NaP2 [C2/m] | r²SCAN | vibrational entropy (50 K) 8.1 J/(mol K) | vibrational entropy (100 K) 27.6 J/(mol K) | vibrational entropy (200 K) 61.8 J/(mol K) | vibrational entropy (298 K) 86.7 J/(mol K) | vibrational entropy (600 K) 135.3 J/(mol K) | vibrational entropy (1000 K) 172.8 J/(mol K)
beta-Ta [P4_2/mnm] | r²SCAN | vibrational entropy (50 K) 4.7 J/(mol K) | vibrational entropy (100 K) 14.8 J/(mol K) | vibrational entropy (200 K) 29.5 J/(mol K) | vibrational entropy (298 K) 39.0 J/(mol K) | vibrational entropy (600 K) 56.1 J/(mol K) | vibrational entropy (1000 K) 68.7 J/(mol K); vs experimental value: Ta (bcc, Im-3m): standard entropy 9.9 cal/(mol K)
KSb2 [C2/m] | r2SCAN+rVV10 | vibrational entropy (50 K) 27.9 J/(mol K) | vibrational entropy (100 K) 64.5 J/(mol K) | vibrational entropy (200 K) 111.3 J/(mol K) | vibrational entropy (298 K) 140.4 J/(mol K) | vibrational entropy (600 K) 192.0 J/(mol K) | vibrational entropy (1000 K) 230.1 J/(mol K)
Bi6MnSe10 [R-3m] | r2SCAN+rVV10 | vibrational entropy (50 K) 138 J/(mol K) | vibrational entropy (100 K) 337 J/(mol K) | vibrational entropy (200 K) 598 J/(mol K) | vibrational entropy (298 K) 762 J/(mol K) | vibrational entropy (600 K) 1054 J/(mol K) | vibrational entropy (1000 K) 1270 J/(mol K)
Sr2RhO4 [I41/acd] | r²SCAN | vibrational entropy (50 K) 14.0 J/(mol K) | vibrational entropy (100 K) 48.3 J/(mol K) | vibrational entropy (200 K) 116.9 J/(mol K) | vibrational entropy (298 K) 170.8 J/(mol K) | vibrational entropy (600 K) 281.4 J/(mol K) | vibrational entropy (1000 K) 368.2 J/(mol K)
chalcopyrite CuGaTe2 | r2SCAN+rVV10 | vibrational entropy (50 K) 24.4 J/(mol K) | vibrational entropy (100 K) 63.6 J/(mol K) | vibrational entropy (200 K) 121.2 J/(mol K) | vibrational entropy (298 K) 158.8 J/(mol K) | vibrational entropy (600 K) 227.2 J/(mol K) | vibrational entropy (1000 K) 277.6 J/(mol K)
MnO6SbSr2 [I4/m] | r2SCAN+U | vibrational entropy (50 K) 13 J/(mol K) | vibrational entropy (100 K) 55 J/(mol K) | vibrational entropy (200 K) 144 J/(mol K) | vibrational entropy (298 K) 217 J/(mol K) | vibrational entropy (600 K) 371 J/(mol K) | vibrational entropy (1000 K) 493 J/(mol K)
O2Ti(B) (TiO2) | r²SCAN | vibrational entropy (50 K) 1.5 J/(mol K) | vibrational entropy (100 K) 9.0 J/(mol K) | vibrational entropy (200 K) 30.0 J/(mol K) | vibrational entropy (298 K) 49.5 J/(mol K) | vibrational entropy (600 K) 93.3 J/(mol K) | vibrational entropy (1000 K) 129.3 J/(mol K); vs experimental value: TiO2 (P42/mnm): standard entropy 50.61 J/(mol K) (298.15 K, evaluated compilation)